DFT results

Within DFT-r2SCAN, BiPt4Sn3Sr2 in P-4m2 is found to have a Bi quadrupolar coupling magnitude of 344 MHz and a highest nuclear quadrupole resonance frequency of bismuth of 57.4 MHz.
Within DFT-r2SCAN, C3Co3Mo4Sc2 in C2/c is found to have a minimum Mo–C interatomic distance of 2.05 Å, a minimum Sc–C interatomic distance of 2.35 Å and a minimum Mo–Co interatomic distance of 2.61 Å.
Within DFT-r2SCAN, C on O's site next to F on O's site in beta-Ga2O3 in C2/m is found to have a relative energy of the most stable configuration found at 4.01 Å separation (q = -1, closest pair set to zero) of 0.66 eV and a relative energy of the most stable configuration found at 4.41 Å separation (q = -1, closest pair set to zero) of 0.87 eV.
Ba2Pt2InSn3 in Cm was studied in DFT-r2SCAN, where its minimum Pt–Sn interatomic distance equals 2.76 Å, its minimum Pt–In interatomic distance equals 2.81 Å and its minimum Ba–Pt interatomic distance equals 3.44 Å.
Co(BrO4)2·6H2O in P-3m1 was studied in r2SCAN+rVV10, where its hull distance equals 160 meV per atom, its cohesive energy Ec equals 3.26 eV atom⁻¹ and its mass per unit volume equals 2.70 g/cc.
A neutral Li interstitial (Li_i) in BeHgTe4Zn2 in I-4 (32-atom cell, μi = μi(pure element)) was studied in DFT-r2SCAN, where its formation energy E_f equals 0.25 eV.
Within DFT-r2SCAN, TlSbP2S6 in P21 is found to have a compression modulus of 16 GPa.
calcium oxalate (CaC2O4) in Pmna was studied in r2SCAN shifted to the HSE06 gap, where its refractive index na at 589 nm equals 1.44, its RI at 589 nm (along b) equals 1.53 and its nc(589 nm) equals 1.62.
Within rVV10, Cd3Cs2Te4 in Ibam is found to have a formation energy per atom of -0.71 eV atom⁻¹.
CuIr2Zn5 in I4/mmm was studied in MACE-MPA-0 (machine-learned potential), where its polycrystalline shear modulus in the Voigt-Reuss-Hill approximation equals 57.86 GPa, its polycrystalline Young's modulus (Hill) equals 154.8 GPa, its C11 equals 245.9 GPa, its C12 equals 90.56 GPa, its C13 equals 140.6 GPa and its C33 equals 194.8 GPa.
The As–vacancy complex (As_Si–V_Si) in zinc-blende GeSi (ordered alloy structure) was studied in DFT-HSE06 (remark: As_Si–v_Si(0) can rearrange into a lower defect; another spin is within 0.1 eV), where its total magnetic moment in charge state 0 equals 1 Bohr magnetons.
Sn3O4 in P21/c was studied in r2SCAN+rVV10, where its mass per unit volume equals 6.18 g/cc, its decomposition energy (negative if stable) equals 25 meV per atom and its cohesive energy Ec equals 4.76 eV atom⁻¹.
Within DFT-r2SCAN, Ni2PdS4 in Cmmm is found to have an electronic DOS in a window of about ±0.2 eV centered on the Fermi energy of 0.504 states/eV per atom.
NiAs-type CuSn (+1% (0001) biaxial strain) was studied in r2SCAN+SOC, where its electronic DOS in a window of about ±0.2 eV centered on the Fermi energy equals 0.321 states/eV per atom, its average vF equals 11.83 10⁵ m/s, its elastic strain energy equals 2.061 meV per atom and its mean biaxial stress (tension positive) equals 1.713 GPa.
strontium dithionate (SrS2O6) in R3 was studied in r2SCAN+rVV10 and r2SCAN, where its elastic constant C11 equals 31.1 GPa, its elastic constant C12 equals 21.2 GPa, its elastic constant C13 equals -1.5 GPa, its elastic constant C33 equals 14.6 GPa, its elastic constant C44 equals 2.1 GPa and its elastic constant C14 equals -1.2 GPa.
FeO3Rb3 in C2/m was studied in r2SCAN+U, where its average Rb Bader charge equals 0.82 e, its average Fe Bader charge equals 1.66 e and its average O Bader charge equals -1.37 e.
Within DFT-r2SCAN, silica (SiO2) in C2/c is found to have a volume of 14.4 Å³/atom. In experiments on SiO2 (P3221), the volume is 12.55 Å³/atom (diffraction).
As7Ga8P in F-43m was studied in DFT-r2SCAN, where its ratio of bulk modulus to shear modulus equals 1.52, its longitudinal elastic wave velocity (vl) equals 5.20 km/s, its transverse speed of sound equals 3.08 km/s, its vm equals 3.41 km/s, its Debye temperature TD equals 360 K and its κ_min equals 0.80 W m-1 K-1.
In2Sc3Zn in P4/mmm was studied in DFT-r2SCAN, where its ρ × λ (worst axis) equals 86.3 ×10⁻¹⁶ Ω m².
Within r2SCAN+rVV10, WP2(111) [Cmc21] on Y5Ge3(0001) [P63/mcm] is found to have a work of separation of 2.95 J/m², a minimum interfacial distance of 2.42 Å and a Φ(WP2) − Φ(Y5Ge3) of 2.27 eV.
amorphous Si74Ba26 oxynitride with 53% N was studied in r2SCAN with HSE06's shift (remark: a learned potential made the glass), where its theoretical Tauc gap equals 4.563 eV and its n (λ = 633 nm) equals 1.821.
Within r2SCAN+rVV10, As4TeY5 in C2/m is found to have a mean Bader atomic volume of yttrium of 15.8 Å³, a mean Bader atomic volume of arsenic of 33.9 Å³ and a mean Bader atomic volume of tellurium of 38.3 Å³.
Within WC, AuBiIn in P63mc is found to have an electronic DOS in a window of about ±0.2 eV centered on the Fermi energy of 0.501 states/eV per atom.
SrAgZnGe2 in I-4m2 was studied in DFT-r2SCAN, where its 4p orbital population per Ge atom (occupied states) equals 3.6 and its germanium 4p band centre (filled states only, Fermi level at zero) equals -2.89 eV.
Within r2SCAN+rVV10, ClPbSe in C2/m is found to have a hull distance of 57 meV per atom, a cohesive energy Ec of 3.27 eV atom⁻¹, a mass per unit volume of 6.04 g/cc and a formation energy E_f calculated with spin–orbit coupling (SOC) of -0.815 eV atom⁻¹.
Within DFT-r2SCAN, Y on Ge's site in amorphous GeO2 (mean over sites, Fermi level at the valence band's top, against hcp Y and Ge) (remark: the same calculation in HSE06 failed its lab check; a learned potential made the glass) is found to have a defect formation energy (q = 0) of -2.30 eV and a defect formation energy (q = -1) of -1.01 eV.
Within DFT (LDA), a neutral In vacancy in Zr2PtPdCu2In2 in P-4m2 (32-atom cell, from the pure elements) (remark: doubtful: it includes the strain energy of another functional's geometry) is found to have a formation energy E_f of 1.74 eV.
Within DFT-r2SCAN, MgIr3Al2 in P4/mmm is found to have a CIELAB lightness of 73, a b* (CIELAB color) of 1 and a C*ab of 2.
Within r2SCAN+rVV10, Br6NaPuY in P-31c is found to have a net magnetization of 0.67 Bohr magnetons per atom.
Within DFT-r2SCAN, Fe4HfY in F-43m is found to have an Y spin moment magnitude (with SOC) of 0.48 Bohr magnetons, a Hf spin moment magnitude (with SOC) of 0.83 Bohr magnetons, a Fe spin moment magnitude (with SOC) of 2.52 Bohr magnetons and a total spin moment M_spin with spin–orbit coupling (SOC) of 7.05 μB per formula unit.
Sr3Co2O6 in C2 was studied in r2SCAN+U, where its DOS at EF equals 0.069 per eV per atom.
Within DFT-r2SCAN, IrMg8Pt2 in C2/m is found to have an elastic constant C44 of 44.0 GPa, an elastic constant C55 of 13.4 GPa, an elastic constant C66 of 36.1 GPa, an elastic constant C15 of -19.5 GPa, an elastic constant C25 of 0.2 GPa and an elastic constant C35 of -0.1 GPa.